Task: estimate the hybrid DFT (HSE06) result for Na2HI [No. 129].
Answer: calculated band gap 5.0 eV

Q: What does DFT (r2SCAN) give for LaThPd6 [No. 123]?
A: The average volume per atom is 18 Å³/atom.

Task: estimate the DFT (r2SCAN) result for Hf5TaRh4 [No. 123].
Answer: ⟨q_Bader⟩(Hf) 1.43 e, ⟨q_Bader⟩(Ta) -0.74 e and ⟨q_Bader⟩(Rh) -1.61 e

Task: estimate the hybrid DFT (HSE06) result for BCTSe (BaCu2SnSe4) [No. 40].
Answer: calculated band gap 1.6 eV
As measured, it has an optical gap of 1.72 eV (roughly, at an unstated temperature).

Task: estimate the hybrid DFT (HSE06) result for Er7C2NI12 [No. 2] (remark: 4f levels left out).
Answer: calculated band gap 1.8 eV

Task: estimate the r2SCAN with HSE06 band edges result for Cu on Li's site in LiCuCO3 [P21/c].
Answer: unpaired electron count at charge +1 1, unpaired electron count at charge 0 0.00 and unpaired electron count at charge -2 0.00

Q: What does DFT (r2SCAN) give for RhSbTe [No. 29]?
A: The average volume per atom is 22 Å³/atom.

Q: What does DFT (r2SCAN) give for NbCoRh [No. 63]?
A: The occupation n_4d per Nb atom is 4.2, the occupied Nb 4d band centre relative to EF is -3.02 eV, the occupation n_3d per Co atom is 7.8, the occupied Co 3d band centre relative to EF is -2.13 eV, the occupation n_4d per Rh atom is 8.2 and the occupied Rh 4d band centre relative to EF is -3.21 eV.